r²SCAN+rVV10 run on hexagonal Sc5Si3(10-10)/cubic SrTiO3(100) interface finished: minimum atom–atom distance between film and substrate = 2.02 Å, potential step due to the interface dipole = -0.75 eV
DFT-LDA run on HfZrTaTeSe5 [Cm, No. 8] finished: density of states within about 0.4 eV of the Fermi energy = 0.408 states/eV per atom
DFT (r2SCAN) run on Rb2SrCr3H12 [R-3m, No. 166] finished: formation energy per atom = -0.2 eV per atom
r²SCAN+rVV10 run on Ca3Rh2Bi4 [C2/m, No. 12] finished: bulk modulus B0 = 53 GPa
DFT (r2SCAN) run on Ti6PtSn [Pm-3, No. 200] finished: density of states within about 0.2 eV of the Fermi energy = 1.005 states/eV per atom
DFT (r2SCAN) run on CaMg2(PO4)2 [P-3, No. 147], at a temperature of 600 K finished: percentage ratio of third-order to harmonic forces under classical thermal sampling = 20
r²SCAN+rVV10 run on Pd2InTe3 [P-3m1, No. 164] finished: L* = 85, CIE 1976 a* coordinate = -2, CIE b* = 5, chroma (C*ab) = 5
DFT (r2SCAN) run on SrLa4Te5 [I4/mmm, No. 139], (100) facet, 4.5 Å thick layer finished: density of states within about 0.2 eV of the Fermi energy = 1.237 states/eV per atom
r²SCAN+rVV10 run on CH7ClCuN2O6 [Pnma, No. 62] finished: modulus of rigidity (G) = 10.5 GPa, Young's modulus E = 27.1 GPa, Poisson's coefficient ν = 0.29, calculated density = 2.35 g/cm^3, B = 21.6 GPa, universal anisotropy index A^U = 0.48
r²SCAN+rVV10 run on C16H12Cl2CoN8 [P-1, No. 2] finished: modulus of rigidity (G) = 7.0 GPa, Young's modulus E = 18.8 GPa, Poisson's coefficient ν = 0.34, calculated density = 1.73 g/cm^3, B = 18.3 GPa, universal anisotropy index A^U = 4.9
r²SCAN+rVV10 run on TiN(110)–Cd(0001) interface finished: interfacial work of separation = 1.58 J/m2, Wad (capped at 2γ_metal) = 0.919 J/m2, wetting angle θ = 0 °, interfacial separation = 2.51 Å
BLYP+U run on wolframite-type NiWO4, +1.5% equibiaxial strain in (100) (remark: not the ground state) finished: highest spin moment of any atom = 1.779 Bohr magnetons; vs experimental value: NiWO4 (P2/c): ordered moment 2.25 μB (for Ni, by neutron diffraction, on a single crystal)
r²SCAN+rVV10 run on CsKIn2Sb8 [P2, No. 3] finished: modulus of rigidity (G) = 10 GPa, Young's modulus E = 26 GPa
DFT (r2SCAN) run on Li4Al3Ge3O12Cl [P-43n, No. 218] (remark: signs depend on the cell's orientation) finished: electronic contribution to the electro-optic coefficient r41 = -0.34 pm/V
r²SCAN+rVV10 run on C14H12FeN2O6 [C2/c, No. 15] finished: mean Bader effective charge QB of N = -1.33 e, mean Bader effective charge QB of H = 0.09 e, mean Bader effective charge QB of Fe = 1.57 e, mean Bader effective charge QB of C = 0.53 e, mean Bader effective charge QB of O = -1.24 e
r²SCAN+rVV10 run on RbNa2BiCl6 [R3] finished: occupied Cl 3p band center relative to the valence band maximum = -1.32 eV